DFT-r2SCAN predicts that Na4HgTe2 (space group P4/mmm) has a modulus of elasticity in shear of 14 GPa and a Young's modulus (Y) of 35 GPa. DFT-r2SCAN predicts that Sr2Ca3Ga2 (space group C2/m) has a modulus of elasticity in shear of 12.7 GPa, a Young's modulus (Y) of 32.0 GPa, a Poisson's ratio ν of 0.26, a volumetric mass density of 2.89 g/cm3, a bulk modulus (K) of 22.5 GPa and a universal anisotropy of 1.2. r2SCAN+rVV10 gives ZnMnTeSe (space group R3m) a modulus of elasticity in shear of 19.3 GPa, a Young's modulus (Y) of 51.6 GPa, a Poisson's ratio ν of 0.34, a volumetric mass density of 5.13 g/cm3, a bulk modulus (K) of 52.8 GPa and a universal anisotropy of 0.81. DFT-r2SCAN predicts that Mn12Os17 (space group I-43m) has a modulus of elasticity in shear of 90 GPa and a Young's modulus (Y) of 240 GPa. DFT-r2SCAN gives Rh5Zn (space group C2/m) a modulus of elasticity in shear of 117 GPa, a Young's modulus (Y) of 304 GPa, a Poisson's ratio ν of 0.30, a volumetric mass density of 11.7 g/cm3, a bulk modulus (K) of 250 GPa and a universal anisotropy of 0.38. DFT-r2SCAN gives Ca2AuIn8 (space group P4/mmm) a modulus of elasticity in shear of 19.8 GPa, a Young's modulus (Y) of 52.2 GPa, a Poisson's ratio ν of 0.32, a volumetric mass density of 7.17 g/cm3, a bulk modulus (K) of 48.0 GPa and a universal anisotropy of 0.17. DFT-r2SCAN gives Hf4CrC5 (space group I4/m) a modulus of elasticity in shear of 165 GPa and a Young's modulus (Y) of 399 GPa. DFT-r2SCAN predicts that CaYCuZn (space group P4mm) has a modulus of elasticity in shear of 28.4 GPa, a Young's modulus (Y) of 71.7 GPa, a Poisson's ratio ν of 0.26, a volumetric mass density of 4.76 g/cm3, a bulk modulus (K) of 49.9 GPa and a universal anisotropy of 0.02. r2SCAN+rVV10 gives C4H14Cl4HgN2 (space group P2_1/c) a modulus of elasticity in shear of 8.1 GPa, a Young's modulus (Y) of 21.6 GPa, a Poisson's ratio ν of 0.34, a volumetric mass density of 2.68 g/cm3, a bulk modulus (K) of 21.5 GPa and a universal anisotropy of 1.2. r2SCAN+rVV10 gives TaNi2TeSe2 (space group P21/m) a modulus of elasticity in shear of 19.4 GPa, a Young's modulus (Y) of 49.4 GPa, a Poisson's ratio ν of 0.27, a volumetric mass density of 7.68 g/cm3, a bulk modulus (K) of 26.7 GPa and a universal anisotropy of 6.7. DFT-r2SCAN predicts that Ca5Zn2Sn5 (space group Immm) has a modulus of elasticity in shear of 28.3 GPa, a Young's modulus (Y) of 70.4 GPa, a Poisson's ratio ν of 0.24, a volumetric mass density of 4.79 g/cm3, a bulk modulus (K) of 45.0 GPa and a universal anisotropy of 0.47. DFT-r2SCAN gives Ta2RhPd (space group I4/mmm) a modulus of elasticity in shear of 80.5 GPa, a Young's modulus (Y) of 217 GPa, a Poisson's ratio ν of 0.35, a volumetric mass density of 15 g/cm3, a bulk modulus (K) of 240 GPa and a universal anisotropy of 3.4. DFT-r2SCAN predicts that MoRh6Zn (space group P4/mmm) has a modulus of elasticity in shear of 127 GPa, a Young's modulus (Y) of 326 GPa, a Poisson's ratio ν of 0.29, a volumetric mass density of 11.7 g/cm3, a bulk modulus (K) of 256 GPa and a universal anisotropy of 0.46. DFT-r2SCAN gives MnRhZn (space group Cm) a modulus of elasticity in shear of 65.7 GPa, a Young's modulus (Y) of 172 GPa, a Poisson's ratio ν of 0.31, a volumetric mass density of 8.98 g/cm3, a bulk modulus (K) of 149 GPa and a universal anisotropy of 1.6. DFT-r2SCAN predicts that Li5Mg2AlP4 (space group I-42m) has a modulus of elasticity in shear of 46 GPa and a Young's modulus (Y) of 109 GPa. DFT-r2SCAN gives Rh2PdIn4 (space group I4/mmm) a modulus of elasticity in shear of 46.0 GPa, a Young's modulus (Y) of 124 GPa, a Poisson's ratio ν of 0.34, a volumetric mass density of 9.76 g/cm3, a bulk modulus (K) of 132 GPa and a universal anisotropy of 1.2. DFT-r2SCAN predicts that Au3O2(CO3)2 (space group P2_1/c) has a modulus of elasticity in shear of 19.3 GPa, a Young's modulus (Y) of 51.7 GPa, a Poisson's ratio ν of 0.34, a volumetric mass density of 6.95 g/cm3, a bulk modulus (K) of 46.7 GPa and a universal anisotropy of 2.7. DFT-r2SCAN gives FeCo3Al2 (space group P4/mmm) a modulus of elasticity in shear of 124 GPa, a Young's modulus (Y) of 306 GPa, a Poisson's ratio ν of 0.23, a volumetric mass density of 6.95 g/cm3, a bulk modulus (K) of 189 GPa and a universal anisotropy of 0.43. DFT-r2SCAN gives ZrCu9In2 (space group R-3m) a modulus of elasticity in shear of 46.1 GPa, a Young's modulus (Y) of 124 GPa, a Poisson's ratio ν of 0.35, a volumetric mass density of 8.82 g/cm3, a bulk modulus (K) of 135 GPa and a universal anisotropy of 0.24. r2SCAN+U gives NaCu4O(PO4)2Cl (space group P21/c) a modulus of elasticity in shear of 28 GPa and a Young's modulus (Y) of 77 GPa. DFT-r2SCAN gives SnO2 (space group Pbcn) a modulus of elasticity in shear of 96.3 GPa, a Young's modulus (Y) of 248 GPa, a Poisson's ratio ν of 0.29, a volumetric mass density of 6.95 g/cm3, a bulk modulus (K) of 194 GPa and a universal anisotropy of 0.63. Measurements on SnO2 (P42/mnm) find a Young's modulus of 233 GPa, a Poisson's ratio of 0.291 (polycrystal, 293 K) and a bulk modulus of 212.3 GPa (single crystal, 298 K, ultrasonic pulse superposition). Measurements on SnO2 (rutile, P42/mnm) find a shear modulus of 101.67 GPa (298 K, Hill average from single-crystal constants, ultrasonic pulse). Measurements on SnO2 (tetragonal, P42/mnm) find a density of 6.85 g/cm³ (298 K). DFT-r2SCAN gives Nb3As (space group P4_2/n) a modulus of elasticity in shear of 67.9 GPa, a Young's modulus (Y) of 182 GPa, a Poisson's ratio ν of 0.34, a volumetric mass density of 8.46 g/cm3, a bulk modulus (K) of 192 GPa and a universal anisotropy of 0.53. DFT-r2SCAN gives ScMg2Ir (space group Cmcm) a modulus of elasticity in shear of 29.0 GPa, a Young's modulus (Y) of 78.2 GPa, a Poisson's ratio ν of 0.35, a volumetric mass density of 6.06 g/cm3, a bulk modulus (K) of 84.4 GPa and a universal anisotropy of 3.2. r2SCAN+rVV10 gives Y8C3O2 (space group C2/m) a modulus of elasticity in shear of 56 GPa and a Young's modulus (Y) of 138 GPa. DFT-r2SCAN predicts that SrTiV2O8 (space group C2/m) has a modulus of elasticity in shear of 36.2 GPa, a Young's modulus (Y) of 90.9 GPa, a Poisson's ratio ν of 0.26, a volumetric mass density of 3.52 g/cm3, a bulk modulus (K) of 52.3 GPa and a universal anisotropy of 1.4. r2SCAN+D4 gives GaTa52Se27 (space group P1) a modulus of elasticity in shear of 27 GPa and a Young's modulus (Y) of 72 GPa. r2SCAN+rVV10 gives C5H6CoO4 (space group P2/c) a modulus of elasticity in shear of 9.2 GPa, a Young's modulus (Y) of 23.8 GPa, a Poisson's ratio ν of 0.29, a volumetric mass density of 2.15 g/cm3, a bulk modulus (K) of 16.4 GPa and a universal anisotropy of 2.7. DFT-r2SCAN predicts that Ba2MgIrO6 (space group Fm-3m) has a modulus of elasticity in shear of 80.3 GPa, a Young's modulus (Y) of 201 GPa, a Poisson's ratio ν of 0.25, a volumetric mass density of 7.39 g/cm3, a bulk modulus (K) of 134 GPa and a universal anisotropy of 0.13. DFT-r2SCAN gives TiCuAl2 (space group P4/mmm) a modulus of elasticity in shear of 83.2 GPa, a Young's modulus (Y) of 205 GPa, a Poisson's ratio ν of 0.23, a volumetric mass density of 4.75 g/cm3, a bulk modulus (K) of 127 GPa and a universal anisotropy of 0.36. DFT-r2SCAN gives Sn4B2O11 (space group P2/c) a modulus of elasticity in shear of 74 GPa and a Young's modulus (Y) of 194 GPa. DFT-r2SCAN predicts that LaAgMo2O8 (space group I-4) has a modulus of elasticity in shear of 27.9 GPa, a Young's modulus (Y) of 75.2 GPa, a Poisson's ratio ν of 0.35, a volumetric mass density of 5.63 g/cm3, a bulk modulus (K) of 81.3 GPa and a universal anisotropy of 0.45. DFT-r2SCAN gives MoIr2Al8 (space group Immm) a modulus of elasticity in shear of 104 GPa, a Young's modulus (Y) of 256 GPa, a Poisson's ratio ν of 0.23, a volumetric mass density of 6.97 g/cm3, a bulk modulus (K) of 159 GPa and a universal anisotropy of 0.14.